r²SCAN predicts that CoAgAl2 (P4/mmm) (remark: metallic, and in good metals electrons carry most of the heat) has a K/G of 1.99, a longitudinal wave velocity of 5.81 km s⁻¹, a sound velocity vT (shear mode) of 3.19 km s⁻¹, an average elastic wave velocity vm of 3.55 km s⁻¹, a Debye temperature θD of 441 K and a minimum lattice contribution to the thermal conductivity of 1.2 W m-1 K-1.
PBEsol+DMFT at 600 K with a fixed double counting gives Ni2Pd11InTe4 (P4/mmm) (double counting: fixed, bands: pbesol, kelvin: 600) a relative DMFT spectral weight of the magnetic ions at the poorer gap edge (taken as 0 for no gap or a gap set by a wide band) of 0.00 %.
r2SCAN shifted to the HSE06 gap gives Zr7O11N2 (P1) a static refractive index n(0) of 2.27, an electronic dielectric constant of 5.14, a refractive index n (λ = 589 nm) of 2.33, an optical birefringence (λ → ∞) of 0.018, an optical anisotropy Δn (589 nm) of 0.020 and a νd of 29.
PET-MAD-S 1.6 (machine-learned potential) predicts that ScPdAg (Cmcm) ([010]–[100] shear strain: +1.5%) has an energy difference ΔE with respect to the unstrained lattice of 0.701 meV/atom and a shear component of the stress tensor of 0.839 GPa.
r²SCAN gives Sr2Au3Sn (Pmm2) a worst-axis ρ0λ of 24.3 ×10⁻¹⁶ Ω m².
r2SCAN+rVV10 gives C6H10O3 (C2/c) a ⟨q_Bader⟩(C) of 0.37 e, a ⟨q_Bader⟩(H) of 0.15 e and a ⟨q_Bader⟩(O) of -1.24 e.
r2SCAN+rVV10 with HSE06 band edges gives As on Al's site in Al2SbAs (P-4m2) (in the growth that favours it most) a formation energy in the +2 charge state with the Fermi level at the valence band maximum of 1.44 eV, a formation energy in the +1 charge state with the Fermi level at the valence band maximum of 1.61 eV, a formation energy in the 0 charge state with the Fermi level at the valence band maximum of 2.25 eV, a formation energy in the -1 charge state with the Fermi level at the valence band maximum of 3.92 eV and a formation energy in the -2 charge state with the Fermi level at the valence band maximum of 5.63 eV.
r²SCAN predicts that SrMgGa2 (Pnma) has a mean imaginary dielectric constant ε₂ due to interband transitions at wavelengths of 800 to 2500 nm of 28.
HSE predicts that C12H12O4 (P21) has a computed smallest direct gap of 2.81 eV and a computed electronic band gap Eg with SOC included of 2.81 eV.
r²SCAN gives chalcopyrite CuAlS2 (I-42d) (+1% uniaxial strain along [001]) (remark: without LO-TO splitting) a highest phonon wavenumber at q = 0 (without LO–TO splitting) of 441 cm-1. As measured, unstrained CuAlS2 (I-42d) has a highest zone-centre phonon of 446 cm⁻¹ (single crystal, 300 K, Raman scattering).
r²SCAN gives Zr4Ni2In5 (P2/m) a density of states at the Fermi level of 0.45 per eV per atom.
r2SCAN with HSE06 band edges gives substitutional Sb on the Sn site (Sb_{Sn}) in Ta2RuPtSn2 (I-42d) (remark: further charges may be stable) an ε(+1/0) − Ev of 1.44 eV and an Ec − ε(+1/0) of 0.01 eV.
r2SCAN+rVV10 gives carlinite (Tl2S) a m* of holes parallel to the (001) plane of 1.7 m0 and a c-axis hole effective mass of 1.4 m0.
r2SCAN+rVV10 predicts that FrAmCl3 (I4/mcm) has an atomic volume of 35 Å³/atom.
r2SCAN+rVV10 with HSE06 band edges gives a vacancy on the I sublattice (V_{I}) in Re6Se7I4 (R3c) (lattice site 6a (0 0 0.14), host decomposition products as atomic reservoirs) (remark: further charges may be stable) a formation energy in the 0 charge state with the Fermi level at the valence band maximum of 1.83 eV and a formation energy in the -1 charge state with the Fermi level at the valence band maximum of 2.91 eV.
r²SCAN predicts that amorphous Cu0.63N0.16Ti0.14Ni0.07 (remark: a learned potential made the glass; the alloy has partly unmixed; some cells are partly ordered) has a Kubo-Greenwood resistivity at room temperature of 126 μΩ cm.